Q: What does PET-OMAD-S (machine-learned potential) give for MgAgSb (F-43m)?
A: The shear modulus (VRH average) is 15.25 GPa, the modulus of elasticity (Hill average) is 42.26 GPa, the elastic stiffness constant C11 is 69.17 GPa, the elastic stiffness constant C12 is 58.21 GPa, the elastic stiffness constant C44 is 29.32 GPa and the Voigt-Reuss-Hill Poisson ratio ν_VRH is 0.386.
When MgAgSb (I-4c2) is measured, the Young's modulus is 55 GPa (polycrystal, nanostructure, indentation).

Q: What does DFT (PBEsol) give for SnSi2 (P3m1, no. 156)?
A: The shear modulus (VRH average) is 40.65 GPa, the modulus of elasticity (Hill average) is 101.8 GPa, the elastic stiffness constant C11 is 123.8 GPa, the elastic stiffness constant C12 is 42.15 GPa, the elastic stiffness constant C13 is 34.94 GPa and the elastic stiffness constant C33 is 144.1 GPa.

Q: What does PET-OMat-S (machine-learned potential) give for Mg2Cd2HgS5 (P3m1, no. 156)?
A: The shear modulus (VRH average) is 17.91 GPa, the modulus of elasticity (Hill average) is 48.31 GPa, the elastic stiffness constant C11 is 78.17 GPa, the elastic stiffness constant C12 is 44.80 GPa, the elastic stiffness constant C13 is 37.73 GPa and the elastic stiffness constant C33 is 82.77 GPa.

Q: What does PET-OMAD-S (machine-learned potential) give for ZnCd3S4 (P-43m)?
A: The shear modulus (VRH average) is 21.18 GPa, the modulus of elasticity (Hill average) is 57.20 GPa, the highest Gamma-point phonon wavenumber of the calculated cell is 295.3 1/cm, the ΔH_mix relative to ZnS (F-43m) and CdS (F-43m) is 9.179 meV per atom, the Voigt-Reuss-Hill Poisson ratio ν_VRH is 0.350 and the longitudinal acoustic velocity (polycrystalline average) is 4.404 km/s.

Task: estimate the PET-OMAD-S (machine-learned potential) result for delafossite copper(I) aluminate (R-3m, no. 166).
Answer: shear modulus (VRH average) 76.56 GPa, modulus of elasticity (Hill average) 201.1 GPa, highest Gamma-point phonon wavenumber of the calculated cell 746.8 1/cm, Voigt-Reuss-Hill Poisson ratio ν_VRH 0.314, longitudinal acoustic velocity (polycrystalline average) 7.414 km/s and speed of sound (shear waves, polycrystal) 3.864 km/s

Q: What does PET-OMAD-S (machine-learned potential) give for cadmium thiogallate (CdGa2S4) (under an applied pressure of 1.5 GPa)?
A: The shear modulus (VRH average) is 23.15 GPa, the modulus of elasticity (Hill average) is 59.50 GPa, the elastic stiffness constant C11 is 65.62 GPa, the elastic stiffness constant C12 is 30.78 GPa, the elastic stiffness constant C13 is 39.96 GPa and the elastic stiffness constant C33 is 63.83 GPa.

Task: estimate the DFT (PBEsol) result for LiTaO3 (lithium metatantalate) (P6322, no. 182).
Answer: shear modulus (VRH average) 118.8 GPa, modulus of elasticity (Hill average) 295.4 GPa, Voigt-Reuss-Hill Poisson ratio ν_VRH 0.243, longitudinal acoustic velocity (polycrystalline average) 6.605 km/s and speed of sound (shear waves, polycrystal) 3.848 km/s
In the lab, LiTaO3 (R3c) shows a Young's modulus of 200 GPa (approximate value) and a longitudinal speed of sound of 6.19 km/s (acoustic velocity for backward Brillouin scattering). In the lab, LiTaO3 (trigonal, R3c) shows a shear modulus of 92.02 GPa (298 K, Hill average of single-crystal elastic constants), a Poisson's ratio of 0.207 (298 K, Hill average of measured adiabatic single-crystal elastic constants) and a transverse speed of sound of 3.514 km/s (298 K, Hill average of single-crystal elastic constants).

Q: What does PET-OMAD-S+D3(BJ) (machine-learned potential) give for ZnSiN2 (zinc silicon nitride) (P3m1, no. 156)?
A: The shear modulus (VRH average) is 94.64 GPa, the modulus of elasticity (Hill average) is 243.7 GPa, the elastic stiffness constant C11 is 330.5 GPa, the elastic stiffness constant C12 is 129.3 GPa, the elastic stiffness constant C13 is 98.65 GPa and the elastic stiffness constant C33 is 408.8 GPa.

Q: What does MACE-MPA-0 (machine-learned potential) give for AgCuSn2 (P-3m1, no. 164)?
A: The shear modulus (VRH average) is 18.09 GPa, the modulus of elasticity (Hill average) is 49.04 GPa, the elastic stiffness constant C11 is 78.01 GPa, the elastic stiffness constant C12 is 51.78 GPa, the elastic stiffness constant C13 is 39.35 GPa and the elastic stiffness constant C33 is 92.38 GPa.

Q: What does PET-OMAD-S (machine-learned potential) give for CaB2SnO6 (R-3, no. 148)?
A: The shear modulus (VRH average) is 60.14 GPa, the modulus of elasticity (Hill average) is 154.9 GPa, the elastic stiffness constant C11 is 257.2 GPa, the elastic stiffness constant C12 is 93.16 GPa, the elastic stiffness constant C13 is 75.14 GPa and the elastic stiffness constant C33 is 143.2 GPa.

Q: What does DFT (PBE) give for SiGe (Pmma, no. 51) (superlattice, 4/4 stacking)?
A: The shear modulus (VRH average) is 54.55 GPa and the modulus of elasticity (Hill average) is 131.6 GPa.

Q: What does DFT (PBEsol) give for Mg6Sb3As (Cm)?
A: The shear modulus (VRH average) is 14.50 GPa, the modulus of elasticity (Hill average) is 39.44 GPa, the highest Gamma-point phonon wavenumber of the calculated cell is 301.9 1/cm, the ΔH_mix relative to Mg3Sb2 (P-3m1) and Mg3As2 (P-3m1) is 14.49 meV per atom, the Voigt-Reuss-Hill Poisson ratio ν_VRH is 0.359 and the longitudinal acoustic velocity (polycrystalline average) is 4.092 km/s.

Q: What does DFT (PBEsol) give for Sr4Te3O (Pm-3m, no. 221)?
A: The shear modulus (VRH average) is 24.67 GPa, the modulus of elasticity (Hill average) is 61.17 GPa, the highest Gamma-point phonon wavenumber of the calculated cell is 166.3 1/cm, the Voigt-Reuss-Hill Poisson ratio ν_VRH is 0.239, the longitudinal acoustic velocity (polycrystalline average) is 3.888 km/s and the speed of sound (shear waves, polycrystal) is 2.275 km/s.

Task: estimate the PET-OMAD-S (machine-learned potential) result for Na4HF3 (Pm-3m, no. 221).
Answer: shear modulus (VRH average) 29.84 GPa, modulus of elasticity (Hill average) 71.12 GPa, highest Gamma-point phonon wavenumber of the calculated cell 800.3 1/cm, ΔH_mix relative to NaF (Fm-3m) and NaH (Fm-3m) 0.416 meV per atom, Voigt-Reuss-Hill Poisson ratio ν_VRH 0.192 and longitudinal acoustic velocity (polycrystalline average) 5.662 km/s

Q: What does DFT (PBEsol) give for Mg2Si (Fm-3m) (+1.6% uniaxial strain along [111])?
A: The shear modulus (VRH average) is 43.24 GPa, the modulus of elasticity (Hill average) is 102.2 GPa, the energy difference ΔE with respect to the unstrained lattice is 1.735 meV per atom, the uniaxial tensile stress (negative in compression) is 1.649 GPa, the Voigt-Reuss-Hill Poisson ratio ν_VRH is 0.182 and the longitudinal acoustic velocity (polycrystalline average) is 7.470 km/s.
In experiments on unstrained Mg2Si (Fm-3m), the shear modulus is 47.6 GPa (single crystal, isotropic average of measured single-crystal elastic constants) and the Poisson's ratio is 0.18. In experiments on unstrained Mg2Si (antifluorite, Fm-3m), the Young's modulus is 120 GPa.

Q: What does SevenNet-0 (machine-learned potential) give for HfNb2TiO8 (Pm)?
A: The shear modulus (VRH average) is 66.94 GPa, the modulus of elasticity (Hill average) is 180.6 GPa, the Voigt-Reuss-Hill Poisson ratio ν_VRH is 0.349, the longitudinal acoustic velocity (polycrystalline average) is 6.815 km/s, the speed of sound (shear waves, polycrystal) is 3.285 km/s and the Debye temperature (elastic) is 479.5 K.